Calculated properties

SbSeBr [P63mc] | r²SCANh | calculated smallest direct gap 1.457 eV
Pt₂S₄Se₂Sn [P3m1, No. 156], +1.5% strain applied along the [11̄00] axis | HSE06+D3(BJ) | calculated smallest direct gap 1.441 eV | energy relative to the unstrained cell 2.173 meV/atom | uniaxial stress, positive in tension 2.407 GPa
barium indate [Ima2, No. 46], +1% strain applied along the [010] axis | HSE06 | calculated smallest direct gap 2.203 eV [experimental value: Ba2In2O5 (Ima2): optical gap = 2.94 eV (at an unstated temperature, by diffuse reflectance spectroscopy, on a polycrystal)]
BaO₆SbScSr [R3, No. 146], same cell size and shape as BaSrScBiO₆ | HSE06 | calculated smallest direct gap 5.105 eV
KLaSTe [R3m, No. 160] | HSE06 | calculated smallest direct gap 2.943 eV
titanium dioxide [C2/m, No. 12] | vdW-DF-C09 | calculated smallest direct gap 2.632 eV [experimental value: TiO2 (anatase, I41/amd): smallest direct gap = 3.5 eV]
zincblende beryllium telluride, under biaxial strain of +0.8% in the (111) plane | PBEsol | calculated smallest direct gap 3.524 eV [experimental value: unstrained BeTe (F-43m): smallest direct gap = 4.1 eV (298 K)]
CsKH2 [R3m], on the lattice of CsRbH2 | B3LYP | calculated smallest direct gap 4.099 eV
AsIn₄PSb₂ [Cm, No. 8], [010], [100] shear strain component = +1.2% | r²SCAN0 | calculated smallest direct gap 1.228 eV | energy relative to the unstrained cell 0.318 meV/atom | shear stress 0.281 GPa
zinc telluride [R3̄m, No. 166] | HSE06+D3(BJ) | calculated smallest direct gap 1.704 eV [experimental value: ZnTe (cubic, F-43m): band gap = 2.26 eV (300 K)]
CsK2ScP2O8 [P-3m1] | HSE12 | calculated smallest direct gap 6.957 eV
Pb₂S₃Sn [Pmmn, No. 59] | sX-LDA | calculated smallest direct gap 0.875 eV